Q: What does r2SCAN+U give for MoFeO3 (C2/m, No. 12)?
A: The bulk modulus B_0 is 159 GPa.

Q: What does r2SCAN give for RhCuAl2 (Fm-3m)?
A: The bulk modulus B_0 is 174 GPa.

Q: What does r2SCAN give for PdMn2Ti3 (P4/mmm, No. 123)?
A: The bulk modulus B_0 is 186 GPa.

Q: What does PBEsol give for Zn2MgSSe2 (Cm, No. 8)?
A: The bulk modulus B_0 is 62 GPa.

Q: What does r2SCAN give for Ir5Mn3 (Cmmm, No. 65)?
A: The bulk modulus B_0 is 248 GPa.

Task: estimate the r2SCAN+rVV10 result for vacancy-ordered double perovskite Rb2TeCl6 (Fm-3m, No. 225).
Answer: bulk modulus B_0 18 GPa

Q: What does r2SCAN give for CoSc2Si3 (Cm, No. 8)?
A: The bulk modulus B_0 is 120 GPa.

Q: What does PBEsol+D3(BJ)-ATM give for SrGeCl6 (Fm-3m, No. 225)?
A: The bulk modulus B_0 is 28 GPa.

Task: estimate the r2SCAN result for Os2La5O12 (C2/m, No. 12).
Answer: bulk modulus B_0 150 GPa

Task: estimate the r2SCAN+rVV10 result for NaCl-type ThSb.
Answer: bulk modulus B_0 87 GPa
Measurements on ThSb (Fm-3m) find a bulk modulus of 84 GPa (high-pressure X-ray diffraction).

Q: What does r2SCAN give for Y2B5 (C2/c, No. 15)?
A: The bulk modulus B_0 is 131 GPa.

Q: What does r2SCAN give for InIrNiSc (F-43m, No. 216)?
A: The bulk modulus B_0 is 160 GPa.

Task: estimate the r2SCAN+rVV10 result for KGe2N3 (Cmc21).
Answer: bulk modulus B_0 161 GPa

Task: estimate the MACE-MPA-0 (machine-learned potential) result for CoRhW2 (I4/mmm, No. 139).
Answer: bulk modulus B_0 302 GPa

Task: estimate the CHGNet 0.3.0+D3(BJ) (machine-learned potential) result for Sc3In3WO12 (R3).
Answer: bulk modulus B_0 146 GPa

Task: estimate the r2SCAN result for ZnCu4 (I4/m, No. 87).
Answer: bulk modulus B_0 152 GPa

Q: What does HSE06+D3 give for B4C (Cm, No. 8)?
A: The bulk modulus B_0 is 257 GPa.
When B4C (rhombohedral boron carbide, R-3m) is measured, the bulk modulus is 243 GPa (single crystal, single-crystal synchrotron XRD in diamond anvil cell to 74 GPa).

Q: What does r2SCAN+rVV10 give for Mg3Si4O10(O2) (Cc)?
A: The bulk modulus B_0 is 71 GPa.

Task: estimate the r2SCAN result for Pd2Y3Ge4 (C2/m, No. 12).
Answer: bulk modulus B_0 103 GPa

Task: estimate the r2SCAN result for CuZr5S10 (P1).
Answer: bulk modulus B_0 43 GPa